First-principles data

Within DFT-HSE06, monoclinic Al2PtI8 (space group C2/m) is found to have a calculated least direct gap of 2.75 eV.
Within DFT-HSE06, rhombohedral BiBa3As (space group R-3) is found to have a calculated least direct gap of 1.15 eV.
Within DFT-HSE06, rhombohedral CsAsF6 (cesium hexafluoroarsenate) (space group R-3) is found to have a calculated least direct gap of 8.40 eV.
KAs4O6Cl (space group P6/mmm) was studied in HSE06+D3, where its calculated least direct gap equals 4.85 eV, its density equals 3.79 g/cm³ and its energy above competing phases equals -10 meV/atom.
monoclinic PdSmKO3 (space group C2/m) was studied in DFT-PBE (remark: 4f levels left out), where its calculated least direct gap equals 0.92 eV.
Within DFT-HSE06, orthorhombic RbPO3 (rubidium metaphosphate) (space group Pnma) is found to have a calculated least direct gap of 6.58 eV, a density of 2.99 g/cm³ and an energy above competing phases of 9 meV/atom.
Within DFT-HSE06, NaBiCl4 (space group I41/a) is found to have a calculated least direct gap of 4.56 eV.
orthorhombic In2Te3 (indium(III) telluride) (space group Imm2) was studied in HSEsol, where its calculated least direct gap equals 0.94 eV, its density equals 5.78 g/cm³ and its energy above competing phases equals 9 meV/atom. As measured, In2Te3 (F-43m) has a smallest direct gap of 1.14 eV (298 K). As measured, In2Te3 (cubic, F-43m) has a density of 5.75 g/cm³ (298 K).
Within DFT-HSE06, trigonal HgAs2O6 (space group P-31m) is found to have a calculated least direct gap of 3.44 eV and a calculated band gap with spin-orbit coupling of 2.54 eV.
Within DFT-HSE06, orthorhombic ThSrBaO4 (space group Cmc2_1) is found to have a calculated least direct gap of 4.31 eV.
Within DFT-HSE06, hexagonal BeNaP (space group P6_3/mmc) is found to have a calculated least direct gap of 2.47 eV and a density of 2.04 g/cm³.
Within DFT-r2SCAN, MgSiAs2 (space group C222) is found to have a calculated least direct gap of 1.58 eV. Experiment gives MgSiAs2 (I-42d) an optical gap of 1.83 eV (at an unstated temperature).
Within DFT-r2SCAN, CrBe2 (space group P63/mmc) is found to have a calculated least direct gap of 0.77 eV.
Within r2SCANh, HgTiO3 (space group R-3c) is found to have a calculated least direct gap of 2.64 eV, a calculated band gap with spin-orbit coupling of 2.57 eV, a density of 8.71 g/cm³ and an energy above competing phases of 71 meV/atom.
trigonal In3SeBr7 (space group P3m1) was studied in DFT-HSE06, where its calculated least direct gap equals 3.15 eV.
trigonal SnTl6I10 (space group P-31m) was studied in DFT-HSE06, where its calculated least direct gap equals 1.18 eV.
Within r2SCANh, MgCd3(O2)4 (space group R-3) is found to have a calculated least direct gap of 3.49 eV and a density of 5.86 g/cm³.
Within r2SCAN+rVV10, orthorhombic CoRb2S2 (space group Ibam) is found to have a calculated least direct gap of 1.57 eV.
HoAlS3 (space group R32) was studied in DFT-HSE06 (remark: 4f levels left out), where its calculated least direct gap equals 2.91 eV.
orthorhombic AuCs2As (space group Cmcm) was studied in DFT-PBE, where its calculated least direct gap equals 0.93 eV.
Within DFT-HSE06, hexagonal RbHSe (rubidium hydrogen selenide) (space group P6_3mc) is found to have a calculated least direct gap of 3.68 eV.
trigonal FeCl2 (ferrous chloride) (space group P31m) was studied in r2SCAN+rVV10, where its calculated least direct gap equals 1.12 eV.
cubic PaCsS3 (space group Pm-3m) was studied in DFT-HSE06, where its calculated least direct gap equals 2.09 eV and its calculated band gap with spin-orbit coupling equals 1.85 eV.
Be4In5Ir3S16 (space group R-3m) was studied in r2SCANh, where its calculated least direct gap equals 2.13 eV, its calculated band gap with spin-orbit coupling equals 1.91 eV, its density equals 5.50 g/cm³ and its energy above competing phases equals 96 meV/atom.
Within DFT-HSE06, cubic HfSrF6 (space group Fm-3m) is found to have a calculated least direct gap of 9.26 eV, a density of 3.63 g/cm³ and an energy above competing phases of -30 meV/atom.
rhombohedral BeLi3BrF4 (space group R3m) was studied in DFT-HSE06, where its calculated least direct gap equals 7.45 eV.
Within DFT-HSE06, WMoO6 (space group P-1) is found to have a calculated least direct gap of 2.91 eV.
Within DFT-HSE06, tetragonal AlKTe2 (space group I4/mcm) is found to have a calculated least direct gap of 2.54 eV.
Within DFT-HSE06, cubic NbScSr2O6 (space group Fm-3m) is found to have a calculated least direct gap of 4.28 eV.
Within DFT-r2SCAN, orthorhombic K2ZnF4 (potassium tetrafluorozincate) (space group Pbam) is found to have a calculated least direct gap of 5.39 eV.
Within DFT-HSE06, phoenicochroite (basic lead chromate) is found to have a calculated least direct gap of 3.01 eV.
orthorhombic CuLi5SbAs (space group Pmma) was studied in DFT-HSE06, where its calculated least direct gap equals 1.43 eV.